orthorhombic Al2Ca2SiO7 in #19 by an estimate of Ce³⁺'s light (r²SCAN+U ΔSCF and a learned potential's force constants, scaled to measurement) → estimated Eem (Ce³⁺, 5d→4f) 3.18 eV